According to r2SCAN+rVV10, amorphous (Al<sub>2</sub>O<sub>3</sub>)<sub>0.5</sub>(Y<sub>2</sub>O<sub>3</sub>)<sub>0.5</sub> (remark: a learned potential made the glass) has an average BEC of Al of 2.70 e, an average BEC of O of -2.12 e and an average BEC of Y of 3.63 e.
At the r2SCAN+D3(BJ)-ATM level, KRbF<sub>4</sub> (No. 65) shows a cell volume per atom of 17 Å3/atom.
At the r2SCAN+rVV10 level, amorphous Si<sub>0.66</sub>Ca<sub>0.34</sub>O<sub>1.228</sub>N<sub>0.288</sub> (remark: a learned potential made the glass) shows a harmonic lattice specific heat C<sub>V</sub> at 500 K of 0.918 J g⁻¹ K⁻¹ and a harmonic lattice specific heat C<sub>V</sub> at 600 K of 0.969 J g⁻¹ K⁻¹.
According to DFT (PBEsol), Li<sub>2</sub>In<sub>2</sub>S<sub>3</sub>Se (No. 5) has a hole effective mass (harmonic mean over directions) of 0.547 m0, a G<sub>VRH</sub> of 15.50 GPa, a Young's modulus E in the Hill approximation of 40.90 GPa, a Poisson's ratio ν<sub>H</sub> in the Hill approximation of 0.320 and an isotropic aggregate V<sub>P</sub> of 3.951 km s⁻¹.
At the DFT (r2SCAN) level, Zr2TaIr3 (Immm) shows an optical dielectric constant (real part, 633 nm) of 12 and an imaginary part of the dielectric constant at a wavelength of 633 nm of 22.
At the DFT (r2SCAN) level, K2MnH5 (No. 123) shows a magnetic moment per atom of 0.0 μB/atom.
At the DFT (PBE) level, Mn5Si3O12 (Ia-3d) shows a cell volume per atom of 11 Å3/atom. In experiments on Mn5Si3O12 (Ia-3d), the volume is 10.40 Å³/atom (diffraction).
At the r2SCAN with HSE06 band edges level, interstitial O in Na<sub>4</sub>PbO<sub>4</sub> (No. 2) shows a number of singly occupied orbitals in the +1 charge state of 1, a number of singly occupied orbitals in the 0 charge state of 0.00 and a number of singly occupied orbitals in the -1 charge state of 1.
According to DFT (r2SCAN), Ba<sub>2</sub>SrTeO<sub>6</sub> (No. 12) has a magnitude of e²qQ/h at the Sr site of 8.96 MHz, a highest ν<sub>NQR</sub>(Sr) of 1.42 MHz, a main component V<sub>zz</sub> of the EFG tensor at Te of -0.20 ×10²¹ V/m² and a quadrupole asymmetry parameter for tellurium of 0.86.
According to r2SCAN+rVV10, BaYAuSe<sub>3</sub> (No. 62) has a formation energy of -1.7 eV per atom.
According to DFT (r2SCAN), Y<sub>2</sub>Rh<sub>3</sub>Cu (No. 166) has a main component V<sub>zz</sub> of the EFG tensor at Y of 0.02 ×10²¹ V/m², a main component V<sub>zz</sub> of the EFG tensor at Rh of -7.75 ×10²¹ V/m², a quadrupole asymmetry parameter for rhodium of 0.64, a main component V<sub>zz</sub> of the EFG tensor at Cu of -3.94 ×10²¹ V/m², a quadrupole asymmetry parameter for copper of 0.00 and a magnitude of e²qQ/h at the Cu site of 21.0 MHz.
At the r2SCAN+rVV10 level, a Ni(111) coating on Nb<sub>2</sub>O<sub>5</sub>(111) (remark: this method failed a lab check: a work of adhesion's change between two substrates) shows a work of separation (WoS) of 1.29 J m⁻², a W<sub>adh</sub> (upper limit 2 × metal surface energy) of 1.29 J m⁻² and a Young–Dupré contact angle of 119 deg.
According to DFT (r2SCAN), Sc<sub>6</sub>ZnAs<sub>2</sub> (No. 189) has a DOS at E<sub>F</sub> of 0.44 per eV per atom.
At the r2SCAN shifted to the HSE06 gap level, CaMg<sub>3</sub>Si<sub>4</sub>O<sub>12</sub> (No. 5) shows an E<sub>onset</sub> (direct absorption, α = 1/μm) of 6.91 eV, a theoretical offset of the absorption onset above the band gap of 0.18 eV, an E<sub>onset</sub> (direct absorption, α = 10/μm) of 8.14 eV, an α<sub>direct</sub> at λ = 589 nm of 0.00 per μm and an ideal PCE at 0.5 μm absorber thickness (direct transitions only) of 0.0 %.
At the r2SCAN+D3(BJ) level, SrMn<sub>2</sub>O<sub>8</sub> (No. 164) (remark: doubtful) shows a hole effective mass (harmonic mean over directions) of 2.807 m0.
According to r2SCAN+U shifted to the HSE06 gap, NiTa<sub>2</sub>O<sub>6</sub> (No. 150) has a refractive index in the long-wavelength limit of 2.21, an electronic part of the relative permittivity (ε<sub>el</sub>) of 4.89, a n(589 nm) of 2.27, a zero-frequency electronic birefringence Δn(0) of 0.079, a birefringence at 589 nm of 0.095 and an Abbe number of 27.
At the r2SCAN+rVV10 level, C<sub>8</sub>H<sub>11</sub>N<sub>5</sub>O<sub>4</sub> (No. 2) shows a Bader volume averaged over C sites of 7.0 Å^3, a Bader volume averaged over H sites of 4.0 Å^3, a Bader volume averaged over O sites of 17.0 Å^3 and a Bader volume averaged over N sites of 15.1 Å^3.
According to LDA against the same mixture relaxed again, BeAl2SiO6 (Pna21) (compare: mixture) has a formation energy with respect to competing phases (LDA) of 10 meV atom⁻¹.
At the r2SCAN + spin-orbit coupling level, C<sub>14</sub>H<sub>16</sub>N<sub>2</sub>OS (No. 4) shows a VB spin splitting of 0.00 meV and a conduction-band spin splitting of 0.00 meV.
According to DFT (LDA), Ni<sub>2</sub>GaS<sub>4</sub> (No. 227) has a formation energy of -0.6 eV per atom.
At the DFT (r2SCAN) level, BaHfBi<sub>2</sub> (No. 166) (+1% (0001) biaxial strain) shows a strain perpendicular to the (0001) plane of -0.911 %.
At the r2SCAN + spin-orbit coupling level, PbAt<sub>2</sub> (No. 186) shows a r2SCAN E<sub>g</sub> w/ SOC of 0.63 eV.
According to mBEEF, Zr6N6TeS2 (P-31m) (remark: doubtful: it includes the strain energy of another functional's geometry) has a formation energy of -1.8 eV per atom.
At the DFT (PBEsol) level, Ir substituting for Pt in L10 NiPt (P4/mmm) (1 in 16) shows an a of 2.680 Å, a c-axis length of 3.563 Å, an average distance from the dopant site to its 12 nearest neighbors of 2.607 Å and a lattice volume change on a per-atom basis of -0.363 %.